Computed values

Formula, Symmetry, Case, Theory, Remark, Result, lab value
HfCrC₂, No. 141, -, HSE06, -, computed band-gap energy 0.00 eV, -
wurtzite ZnSe, No. 186, +0.5% uniaxial strain along [11-20], PBEsol, -, lowest optical-branch frequency at the BZ center (negative for an imaginary mode) 55.17 cm-1, -
C₁₀H₁₆Cl₃N₅Os, No. 15, -, r2SCAN+rVV10, -, mean Bader effective charge QB of Os 1.87 e; mean Bader effective charge QB of C 0.19 e; mean Bader effective charge QB of N -0.77 e; mean Bader effective charge QB of H 0.12 e; mean Bader effective charge QB of Cl -0.58 e, -
2H-AgNiO2, P63/mmc, -, PBEsol, -, intrinsic resistivity at 300 K 150.0 μΩ cm, -
double perovskite BiLaSr₂O₆, -, -, r2SCAN, -, F_vib(50 K) 49 meV atom⁻¹; F_vib(100 K) 46 meV atom⁻¹; F_vib(200 K) 32 meV atom⁻¹; F_vib(298 K) 9 meV atom⁻¹; F_vib(600 K) -100 meV atom⁻¹; F_vib(1000 K) -303 meV atom⁻¹, -
Co₈W₂NbTa, No. 156, -, r2SCAN, -, a-axis length 4.673 angstrom; lattice parameter c 7.633 angstrom, -
WZn₂CuO₆, No. 1, -, r2SCAN shifted to the HSE06 gap, -, photon energy at which the direct absorption coefficient reaches 1 μm⁻¹ 3.57 eV; computed excess of the optical onset over the energy gap 0.11 eV; photon energy at which the direct absorption coefficient reaches 10 μm⁻¹ 3.59 eV; optical absorption coefficient for vertical transitions at a wavelength of 589 nm 0.00 per μm; ideal solar cell efficiency for a 0.5 μm thick absorber with direct absorption only 0.7 %, -
GaNi₂Co, No. 123, -3% biaxial strain in the (001) plane, SevenNet-l3i5 (machine-learned potential), -, volume 11.2 Å^3/atom, -
GaFe₉Sc₂, No. 123, -, r2SCAN, -, magnetic moment per atom 1.71 μ_B/atom, -
PbFe3(CO3)4, C2, -, r2SCAN+U, -, mean Bader effective charge QB of Pb 1.54 e; mean Bader effective charge QB of Fe 1.57 e; mean Bader effective charge QB of C 2.37 e; mean Bader effective charge QB of O -1.31 e, -
(111̄) SnRu₂Er₂ surface, No. 15, -, r2SCAN, "on (11−1), next to Er and Ru", DFT-r2SCAN reaction barrier for N₂ dissociation from the adsorbed molecular precursor 1.00 eV; r2SCAN transition-state energy for N₂ dissociation -0.78 eV; r2SCAN dissociative adsorption energy of N₂ (adjacent fragments) -2.10 eV, -
cubic CaTe (100) on trigonal CaMg₂N₂ (0001), -, -, r2SCAN+rVV10, -, work of separation W_sep 0.570 J/m2; shortest nearest-neighbor distance across the interface 2.37 angstrom; interface dipole (ID) 0.948 eV, -
BiBaSbSe₂, No. 6, -, r2SCAN, -, crystallographic density Dx 6.02 g/cm³; energy above the convex hull of competing phases 43 meV atom⁻¹; atomisation energy per atom 3.46 eV atom⁻¹; DOS at the Fermi level 0.06 per eV per atom, -
RuCrVGe, No. 216, -, r2SCAN, -, Ge 4s PDOS per atom integrated over occupied states 1.3; barycentre of the filled part of the Ge 4s band referenced to the Fermi energy -10.43 eV; Ge 4p PDOS per atom integrated over occupied states 3.0; barycentre of the filled part of the Ge 4p band referenced to the Fermi energy -4.80 eV, -
Ba3AgNb2O9, C2/m, -, r2SCAN, -, nearest-neighbour bond length d(Nb–O) 1.88 angstrom; nearest-neighbour bond length d(Ag–O) 2.15 angstrom; nearest-neighbour bond length d(Ba–O) 2.84 angstrom, -
tetragonal WSi₂ (101) on rhombohedral Al₂O₃ (0001), -, -, r2SCAN+rVV10, -, shortest nearest-neighbor distance across the interface 1.80 angstrom; interface dipole (ID) 1.26 eV, -
NaPO3NH3, P63, "H vacancy, in equilibrium with the phases into which the crystal would decompose", r2SCAN with HSE06 band edges, -, E_form (EF at midgap) 1.22 eV, -
NaLa2TlTe4, P2/m, -, r2SCAN, -, lowest optical-branch frequency at the BZ center (negative for an imaginary mode) 37.58 cm-1, -
low-temperature V₃O₅, -, -, "PBEsol+U, on the structure from r2SCAN+U, of the electrons alone, at long wavelengths", -, optical anisotropy Δn 0.419; refraction index 3.209, -
TiO2, C2/m, -, PET-OMat-S (machine-learned potential), -, volume 12.0 Å^3/atom, TiO2 (P42/mnm): volume 10.41 Å³/atom (diffraction)
ScSb₃S₆, No. 11, valence-band holes, r2SCAN + SOC, "The undoped crystal's own electrons and holes change the coefficient by 10 μV/K or more up to 10¹⁸ per cm³ at 900 K, and the second set's often at heavier doping and lower temperature too. Those values hang on the gap, and on giving electrons and holes the same relaxation time. r2SCAN usually makes a gap too narrow. HSE06 gives these bands a gap of 1.38 eV", S at carrier concentration 1e+18 cm⁻³ and T = 600 K 596 uV/K; S at carrier concentration 1e+19 cm⁻³ and T = 600 K 398 uV/K; S at carrier concentration 1e+20 cm⁻³ and T = 600 K 204 uV/K; S at carrier concentration 1e+21 cm⁻³ and T = 600 K 30 uV/K, -
V₂ScYO₈, No. 119, -, HSE06, -, "computed smallest direct band-gap energy Eg,dir 4.31 eV; computed band-gap energy (incl. SOC) 4.30 eV", -
GaIrRuZr, No. 216, at 300 K, r2SCAN, -, 3rd-order/2nd-order force ratio in percent for thermal displacements with classical statistics 11; 100 × τ_4ph⁻¹/τ_total⁻¹ for heat-carrying modes 8; percentage of lattice thermal conductivity from wave-like tunnelling 1, -
TaCrIrNi, Pmmm, -, PBEsol, -, lowest optical-branch frequency at the BZ center (negative for an imaginary mode) 132.1 cm-1, -
MnCoO₃, No. 146, -, MACE-MPA-0 (machine-learned potential), -, lowest optical-branch frequency at the BZ center (negative for an imaginary mode) 134.3 cm-1, -
Ca2YMoO6, P21/c, -, r2SCAN+U, -, F_vib(50 K) 60 meV atom⁻¹; F_vib(100 K) 58 meV atom⁻¹; F_vib(200 K) 48 meV atom⁻¹; F_vib(298 K) 31 meV atom⁻¹; F_vib(600 K) -61 meV atom⁻¹; F_vib(1000 K) -239 meV atom⁻¹, -
SiP₄O₁₂, No. 60, -, r2SCAN, -, bulk modulus B 29 GPa, -
PtCaF₅, No. 15, -, r2SCAN, -, Pt 5d PDOS per atom integrated over occupied states 7.8; normalized first moment of the occupied Pt 5d projected density of states about the VBM -3.03 eV; F 2p PDOS per atom integrated over occupied states 5.7; normalized first moment of the occupied F 2p projected density of states about the VBM -4.96 eV, -
Ga₂Ni₂La, No. 70, -, r2SCAN, -, ⟨V_Bader⟩(La) 21.9 Å^3; ⟨V_Bader⟩(Ni) 15.6 Å^3; ⟨V_Bader⟩(Ga) 17.8 Å^3, -
CdSb₂O₆, No. 162, conduction electrons, HSE06 + SOC, -, S at carrier concentration 1e+18 cm⁻³ and T = 600 K -418 uV/K; S at carrier concentration 1e+19 cm⁻³ and T = 600 K -226 uV/K; S at carrier concentration 1e+20 cm⁻³ and T = 600 K -76 uV/K, -
Cr₄InAgSe₈, No. 216, -, r2SCAN, -, electron band mass 0.15 m0, -
Ni₇Ti₃P₄, No. 12, -, r2SCAN, -, "ε″ (interband, 0.5 eV) 53; ε″ (interband, 0.75 eV) 40; ε″ (interband, 1 eV) 37; ε″ (interband, 1.25 eV) 28; ε″ (interband, 1.5 eV) 25; ε″ (interband, 2 eV) 23", -